First-principles data

KLiSe (#129), 4.5 GPa by DFT (PBEsol) => lowest optical phonon at the zone centre (negative if imaginary) 97.90 cm⁻¹, mean lattice thermal conductivity at 300 K 7.357 W/(m K), lattice thermal conductivity across the c axis at 300 K 8.760 W/(m K), lattice thermal conductivity along the c axis at 300 K 4.551 W/(m K), mean lattice thermal conductivity at 300 K with a single isotope of each element 8.047 W/(m K)
V2Zn5Fe (C222) by DFT (PBEsol) (remark: doubtful: it relaxed to a cell whose proportions differ from the given one's by over 8%) => lowest optical phonon at the zone centre (negative if imaginary) 49.61 cm⁻¹
MgIrNi2C (#123) by PET-OMat-S (machine-learned potential) => lowest optical phonon at the zone centre (negative if imaginary) 103.9 cm⁻¹
Hf3Pt3Ge2C (#119) by r2SCAN meta-GGA => lowest optical phonon at the zone centre (negative if imaginary) 51.53 cm⁻¹
theta-Al2O3 (C2/m), -0.5% uniaxial strain along [010] by r2SCAN meta-GGA => lowest optical phonon at the zone centre (negative if imaginary) 196.2 cm⁻¹, mean electronic relative permittivity 2.971, long-wavelength refractive index (mean over directions) 1.724; vs experiment: unstrained Al2O3 (amorphous): electronic permittivity = 3.2; unstrained Al2O3 (corundum, R-3c): refractive index = 1.767 (ceramic, at 532 nm, prism coupling)
ordered Sn0.9Si0.1 (#160) by PET-MAD-S 1.6 (machine-learned potential) => lowest optical phonon at the zone centre (negative if imaginary) 27.32 cm⁻¹
CsBe4P3 (P4/mmm), -1% uniaxial strain along [100] by r2SCAN meta-GGA => lowest optical phonon at the zone centre (negative if imaginary) 72.94 cm⁻¹
RbReCl6 (#148) by DFT (PBEsol) => lowest optical phonon at the zone centre (negative if imaginary) 40.83 cm⁻¹
NaAg4Cl5 (#139), ε_[001] = -0.75%, uniaxial by DFT (PBEsol) => lowest optical phonon at the zone centre (negative if imaginary) 20.19 cm⁻¹
YLiSTe (#166) by HSE12 => lowest optical phonon at the zone centre (negative if imaginary) 60.39 cm⁻¹
ordered Ta1.5Nb0.5Re (#123) by HISS => lowest optical phonon at the zone centre (negative if imaginary) 96.29 cm⁻¹
Ca4CoCuAg2N2 (#139) by DFT (PBEsol) => lowest optical phonon at the zone centre (negative if imaginary) 39.77 cm⁻¹
Ru3ZnSi2 (#123) by DFT (PBEsol) => lowest optical phonon at the zone centre (negative if imaginary) 60.27 cm⁻¹
Mg2Fe3In (#166) by DFT-LDA => lowest optical phonon at the zone centre (negative if imaginary) 102.0 cm⁻¹
CaCuAs (#194) by r2SCAN meta-GGA => lowest optical phonon at the zone centre (negative if imaginary) 82.33 cm⁻¹
ordered Rb2Se0.5Te0.5 (#166), ε_biax = -3.6% in the (11-20) plane by r²SCAN+D4 => lowest optical phonon at the zone centre (negative if imaginary) 31.51 cm⁻¹, mean electronic relative permittivity 3.202, long-wavelength refractive index (mean over directions) 1.789
delafossite ScCuO2 (R-3m), -0.8% uniaxial strain along [1-100] by DFT (PBEsol) => lowest optical phonon at the zone centre (negative if imaginary) 133.6 cm⁻¹, mean electronic relative permittivity 6.136, long-wavelength refractive index (mean over directions) 2.477
SnTiGe2Te2 (P4mm), +2.4% uniaxial strain along [001] by r2SCAN meta-GGA => lowest optical phonon at the zone centre (negative if imaginary) 12.67 cm⁻¹
Au5In (#12) by HSE06 hybrid DFT => lowest optical phonon at the zone centre (negative if imaginary) 39.88 cm⁻¹
VMoSe3Te (#156) by r²SCAN+D3(BJ) => lowest optical phonon at the zone centre (negative if imaginary) 25.76 cm⁻¹
KLiMgSe2 (#119) by PET-OMAD-S (machine-learned potential) => lowest optical phonon at the zone centre (negative if imaginary) 61.75 cm⁻¹, mean lattice thermal conductivity at 300 K 1.449 W/(m K), lattice thermal conductivity across the c axis at 300 K 1.863 W/(m K), lattice thermal conductivity along the c axis at 300 K 0.623 W/(m K), mean lattice thermal conductivity at 300 K with a single isotope of each element 1.484 W/(m K)
ordered Ga0.4Al0.6N (#139), 8 GPa by r2SCAN meta-GGA (remark: doubtful: the result may have an error that comes from the set-up or the analysis) => lowest optical phonon at the zone centre (negative if imaginary) 152.0 cm⁻¹
monoclinic As2Te3, ε_biax = +1% in the (001) plane by PET-MAD-S 1.6+D3(BJ) (machine-learned potential) => lowest optical phonon at the zone centre (negative if imaginary) 36.24 cm⁻¹
LuMoO4Cl (#2) by r2SCAN meta-GGA => lowest optical phonon at the zone centre (negative if imaginary) 62.76 cm⁻¹, mean electronic relative permittivity 3.608, long-wavelength refractive index (mean over directions) 1.900
SrMnTeO6 (P312) by DFT (PBEsol) => lowest optical phonon at the zone centre (negative if imaginary) 124.4 cm⁻¹
In2Ga3BSb6 (#25) by PET-MAD-S 1.6 (machine-learned potential) => lowest optical phonon at the zone centre (negative if imaginary) 32.22 cm⁻¹
ordered Ga0.5Al0.5P (#166), ε_biax = +2% in the (0001) plane by r2SCAN meta-GGA => lowest optical phonon at the zone centre (negative if imaginary) 62.95 cm⁻¹
ZnTiO3 (#36) by r2SCAN meta-GGA => lowest optical phonon at the zone centre (negative if imaginary) 48.47 cm⁻¹, mean lattice thermal conductivity at 300 K 3.200 W/(m K), mean lattice thermal conductivity at 300 K with a single isotope of each element 3.212 W/(m K)
ScSb2 (#140) by MACE-MPA-0 (machine-learned potential) => lowest optical phonon at the zone centre (negative if imaginary) 38.31 cm⁻¹
Mg4Zn2S3Se3 (#156) by r2SCAN meta-GGA => lowest optical phonon at the zone centre (negative if imaginary) 31.72 cm⁻¹, mean electronic relative permittivity 4.590, long-wavelength refractive index (mean over directions) 2.142
Mg3BN3 (#123), ε_biax = -1.5% in the (001) plane by PET-OMat-S (machine-learned potential) => lowest optical phonon at the zone centre (negative if imaginary) 148.4 cm⁻¹
Mg2GaAl2 (#10) by DFT (PBEsol) => lowest optical phonon at the zone centre (negative if imaginary) 66.28 cm⁻¹